Simulation summary

Task: estimate the r2SCAN + spin-orbit coupling result for K₄SI₂ (I4/mmm).
Answer: spin splitting ΔEVB 0.00 meV, linear spin-splitting coefficient for holes 0.00 eV Å, CB spin splitting 0.00 meV and coefficient α of the linear-in-k spin splitting in the conduction band 0.00 eV Å

Q: What does r²SCAN give for spinel CdCr₂Se₄ (calculated at 300 K)?
A: The third-order anharmonic force in classically sampled thermal configurations as a percent of the harmonic force is 17, the percentage share of four-phonon interactions in the scattering of heat-conducting phonons is 6 and the coherence contribution to lattice thermal conductivity in percent is 3.

Task: estimate the r²SCAN result for Sr2ZnGe2O7 (P-421m) (at 300 K).
Answer: lattice thermal conductivity along the a axis 1.3 W/m-K, b-axis lattice thermal conductivity 1.3 W/m-K and κL along c 0.97 W/m-K

Task: estimate the HISS+SOC result for Ti₂Al₃ (Fdd2).
Answer: DOS within ~0.2 eV of EF 0.350 states/eV per atom

Task: estimate the r2SCAN+rVV10 result for C₁₄H₁₄CdCl₂N₂O₄ (P1̄).
Answer: Pugh ratio (K/G) 2.64, longitudinal sound velocity 3.69 km/s, transverse wave speed cT 1.85 km/s, average elastic wave velocity vm 2.07 km/s, Debye characteristic temperature 284 K and κL,min 0.87 W/m-K

Q: What does r2SCAN+rVV10 give for Pb₃SbTe₂ (I4/mmm)?
A: The enthalpy of formation is -0.28 eV per atom.

Q: What does r2SCAN+rVV10 with HSE06 band edges give for V on Zn's site in CdZnTe2 (P-4m2) (in the growth that favours it most)?
A: The formation energy (charge +2, Fermi level at VBM) is 0.64 eV, the formation energy (charge +1, Fermi level at VBM) is 0.28 eV, the formation energy (charge 0, Fermi level at VBM) is 1.03 eV and the formation energy (charge -1, Fermi level at VBM) is 3.14 eV.

Task: estimate the r2SCAN+U result for Na₃CrO₄ (P2₁).
Answer: valence band edge splitting ΔEv between spin channels 2.44 eV and energy separation between the spin-up and spin-down conduction band minima 0.86 eV

Task: estimate the rSCAN result for BaMg₂Au₂ (I4/mmm).
Answer: DOS within ~0.2 eV of EF 0.439 states/eV per atom

Q: What does DD-RSH-CAM give for V vacancy in Ca2VO4Cl (Pbcm) (remark: further charges may be stable)?
A: The charge-state transition level (+2/+1) referenced to the VBM is 1.71 eV, the charge-state transition level (+2/+1) under the CBM is 5.09 eV, the charge-state transition level (+1/0) referenced to the VBM is 3.09 eV, the charge-state transition level (+1/0) under the CBM is 3.71 eV, the charge-state transition level (0/-1) referenced to the VBM is 4.25 eV and the charge-state transition level (0/-1) under the CBM is 2.55 eV.

Q: What does rMS-RPBEl give for RuFeP₄ (P2/m) (biaxial ε∥ = -1%, (001) plane)?
A: The cell volume per atom is 13.3 A^3/atom.

Task: estimate the r²SCAN result for V3Mn8Ga (P3m1).
Answer: unscreened plasma frequency 1.91 eV, Fermi-surface rms average of vF 1.55 ×10⁵ m/s, ρ·λ 28.4 ×10⁻¹⁶ Ω m², minimum plasma energy ħω_p 1.28 eV, maximum Drude plasma frequency 2.15 eV and ρ0λ along the best axis 23.2 ×10⁻¹⁶ Ω m²

Q: What does r2SCAN+rVV10 give for CuPSe₃ (C2/m)?
A: The enthalpy of formation is -0.14 eV per atom.

Task: estimate the r2SCAN with HSE06 band edges result for Li on Mg's site in Mg3Al14O24 (Cm) (site 2a at 0 0 0, in the growth that favours it most) (remark: further charges may be stable).
Answer: formation energy (charge -1, Fermi level at VBM) 2.93 eV

Q: What does r²SCAN give for Ba6Al5N (R-3c) (remark: metallic, and in good metals electrons carry most of the heat)?
A: The Pugh ratio (K/G) is 1.70, the longitudinal sound velocity is 3.56 km/s, the transverse wave speed cT is 2.04 km/s, the average elastic wave velocity vm is 2.27 km/s, the Debye characteristic temperature is 209 K and the κL,min is 0.41 W/m-K.

Q: What does r2SCAN+rVV10 give for YBiTe (P4/nmm)?
A: The mean interband ε″ (800–2500 nm) is 11.

Task: estimate the r²SCAN result for Sr₃Ga₂NbO₉ (P3̄m1).
Answer: bulk elastic modulus 171 GPa

Q: What does WC give for CdMg3S3Se (Pmm2)?
A: The enthalpy of formation is -1.24 eV per atom.

Task: estimate the r2SCAN + spin-orbit coupling result for MgSc₂S₄ thiospinel.
Answer: r2SCAN band gap with spin-orbit coupling 1.96 eV
As measured, MgSc2S4 (Fd-3m) has a band gap of 3.0 eV (powder, 300 K, optical).

Q: What does r2SCAN+rVV10 give for BaSm₂S₄ (Pnma)?
A: The RMS atomic displacement (Ba, a axis, 298 K) is 0.098 Å, the root mean square displacement (RMSD) of Ba along the crystallographic b axis at 298 K is 0.088 Å, the u_rms of Ba along c at 298 K is 0.097 Å, the RMS atomic displacement (Sm, a axis, 298 K) is 0.095 Å, the root mean square displacement (RMSD) of Sm along the crystallographic b axis at 298 K is 0.080 Å and the u_rms of Sm along c at 298 K is 0.089 Å.

Q: What does r2SCAN+rVV10 give for Sc₃SnTe₂ (C2/m)?
A: The ⟨q_Bader⟩(Sc) is 1.54 e, the ⟨q_Bader⟩(Sn) is -1.81 e and the ⟨q_Bader⟩(Te) is -1.40 e.

Task: estimate the SCAN result for LaOs₂Al₂B (P4/mmm).
Answer: DOS within ~0.2 eV of EF 0.303 states/eV per atom

Task: estimate the r2SCAN+rVV10 result for Cu₃Au (111)/alumina (011̄2) (corundum type) (remark: this method failed a lab check: a work of adhesion's change between two substrates).
Answer: ideal work of separation 1.25 J m-2, W_adh (upper limit 2 × metal surface energy) 1.25 J m-2 and wetting angle θ 103 °

Q: What does r²SCAN give for LaTcNiSi2 (I-4m2)?
A: The principal component of the electric field gradient at the silicon site is -3.61 ×10²¹ V/m² and the EFG asymmetry (Si) is 0.64.

Q: What does r²SCAN give for La₂Pd₃Zn₅ (Ibam)?
A: The abs. cross section per particle volume (small sphere in water, 400–700 nm) is 25 μm²/μm³ and the abs. cross section per particle volume (small sphere in water, 700–1350 nm) is 4.1 μm²/μm³.

Q: What does HSE06+D3(BJ) give for a Se atom occupying a Br lattice site (site 3 of 3) in Sc₂H₂ClBr₃ (P3m1) (1 out of 12) (remark: doubtful: it includes the strain energy of another functional's geometry)?
A: The substitutional energy is 2.80 eV.

Task: estimate the r2SCAN+rVV10 shifted to the HSE06 gap result for C₁₀H₁₂Se₄ (P2₁/c).
Answer: principal refractive index at 589 nm (32° from a) 1.77, b-axis refractive index at 589 nm 2.05 and refractive index n for 589 nm light polarised at 37° to the c axis 2.18

Q: What does Boltzmann equation in PET-OMat, on a structure that the potential relaxed and DFT didn't give for TaVO₄ (I4₁md) (temperature: 300) (remark: without scattering by spins)?
A: The lattice thermal conductivity along the most conductive direction at 300 K from the Boltzmann transport equation with a machine-learned potential is 9.86 W/m-K, the lattice thermal conductivity along the least conductive direction at 300 K (BTE, machine-learned potential) is 8.17 W/m-K, the ratio of κL along the most conductive direction to that along the least conductive at 300 K (Boltzmann transport, ML interatomic potential) is 1.21, the MLIP lattice thermal conductivity in the a direction at 300 K from the phonon BTE is 8.17 W/m-K, the BTE-calculated LTC along the b axis at 300 K using a machine-learning force field (MLFF) is 8.17 W/m-K and the lattice contribution to the c-axis thermal conductivity at 300 K from Boltzmann transport theory with a machine learning potential (MLP) is 9.86 W/m-K.

Q: What does r²SCAN give for VRhP (Pnma)?
A: The bulk elastic modulus is 201 GPa.

Task: estimate the r²SCAN result for HfPd₃ on aluminum phosphide (001).
Answer: γ_int 1.28 J m-2

Task: estimate the r2SCAN+rVV10 result for Cs3SbS4 (Pnma) (at 300 K).
Answer: phonon frequency below which 50% of the heat is carried 21 cm^-1 and phonon frequency below which 90% of the heat is carried 63 cm^-1

Task: estimate the r²SCAN result for the (110) facet of rock-salt YAs (Fm3̄m) (top layer half a plane of YAs, then YAs).
Answer: surface energy σ 1.15 J m-2